Q: What does r²SCAN give for Ta5Ge3 (P63/mcm)?
A: The cell volume per atom is 16.6 Å³ per atom.

Q: What does rVV10 give for Si3GeS8 (P1)?
A: The cell volume per atom is 23.5 Å³ per atom.

Q: What does r2SCAN+rVV10 give for Rb2TlBr5 (I4mm)?
A: The cell volume per atom is 38.3 Å³ per atom.

Q: What does r²SCAN give for Tl2PuF6 (P4_2/mnm)?
A: The cell volume per atom is 22.7 Å³ per atom.

Q: What does r2SCAN+D3 give for Mn3Ta2O8 (I4_1/a) (remark: D3 may have made this false)?
A: The cell volume per atom is 11.8 Å³ per atom.
When it is measured, the volume is 11.81 Å³/atom (100 K, diffraction).

Task: estimate the r2SCAN+rVV10 result for anti-PbO-type CoSe.
Answer: cell volume per atom 18.4 Å³ per atom
Measurements on CoSe (P63/mmc) find a volume of 15.12 Å³/atom (diffraction).

Q: What does r²SCAN give for Ca3PdZn (P2_1/m)?
A: The cell volume per atom is 27.4 Å³ per atom.

Q: What does LDA give for AlB2N3 (I-4m2) ((001) biaxial strain, ε = +1%)?
A: The cell volume per atom is 7.2 Å³ per atom.